Crystal, Space group, System, Method, Remark, Bulk modulus K [GPa], experimental value
Ba₂Cu₂O₇TlY, "P4/mmm, #123", -, r²SCAN, -, 115, -
ZnGaTe2I, C2221, -, r²SCAN+rVV10, -, 31, -
Ca-Rh-Ag compound Ca₈Rh₂Ag, "Cm, #8", -, r²SCAN, -, 28, -
NbSi (niobium silicide), "Cmcm, #63", -, r²SCAN, -, 196, -
Se₂Sn₃Te, "P2₁/m, #11", -, GGA-PBEsol, -, 52, -
Tb₅Ru₂Te₂ (terbium ruthenium telluride), "Cmcm, #63", -, r²SCAN, -, 62, -
Sc₂ZrAgO (scandium zirconium silver oxide), "P4/mmm, #123", -, r²SCAN, -, 124, -
urania (UO₂), "Fm-3m, #225", -, r²SCANh, -, 210, bulk modulus 209 GPa (from measured elastic constants)
S₃SiSn, "P2₁/c, #14", -, r²SCAN+rVV10, -, 20, -
AsO₅Ta, "C2, #5", -, r²SCAN, -, 78, -
Sr₂AlGe₃ (strontium aluminum germanide), "Pnma, #62", -, GGA-PBEsol, -, 47, -
Cr₄IrCoSi₂ (chromium iridium cobalt silicide), "P-4m2, #115", -, GGA-PBEsol, doubtful, 235, -
Sc-Fe-Ga-Al compound ScFe₄Ga₄Al₄, "I4/mmm, #139", -, r²SCAN, -, 106, -
Ta-Ru-Al compound Ta₃Ru₄Al, "P4/mmm, #123", -, r²SCAN, -, 252, -
LaZrGe₃ (lanthanum zirconium germanide), "P6₃/mmc, #194", -, r²SCAN, -, 94, -
K₂O₄SiZn, "Pca2₁, #29", -, r²SCAN, -, 70, -
Ag2CrS2F, P-3m1, -, r²SCAN, -, 85, -
BaV₂O₆·H₂O, "P2₁2₁2₁, #19", -, "optB88-vdW, Reuss's bound, as under hydrostatic pressure", -, 33, -
PdPtAuAl, P4mm, -, r²SCAN, -, 181, -
Ag3Al, Pm-3m, -, r²SCAN, -, 110, -
ZnPd2PtO6, Cmmm, -, r²SCAN, -, 203, -
Pd-Ga compound Pd₇Ga, "Fm-3m, #225", -, r²SCAN, -, 183, -
Al₂CaN₆Si₂Sr, "P1, #1", -, r²SCAN, -, 175, -
TiTaAlN, P-6m2, -, r²SCAN, -, 196, -
C₁₅H₂₂O₃, "P1, #1", -, r²SCAN+rVV10, -, 12, -
Zr-Ag compound Zr₂Ag, "Cmmm, #65", -, GGA-PBEsol, -, 110, -
Ba2CdH6, Fm-3m, -, optB88-vdW, -, 41, -
LaO₃, "Cmcm, #63", -, r²SCAN, -, 98, -
Cs2PdO2, Immm, on the lattice of Rb2PdO2, r²SCAN, -, 103, -
O₆TeTiZn, "P-31c, #163", -, r²SCAN, -, 145, -
perovskite potassium trifluorozincate, "Pm-3m, #221", -, HSEsol, -, 86, "bulk modulus 79.97 GPa (cubic perovskite, 295 K, adiabatic, from single-crystal elastic constants, ultrasonic pulse)"
W-Mo compound WMo₃, "Pm-3n, #223", -, r²SCAN, -, 279, -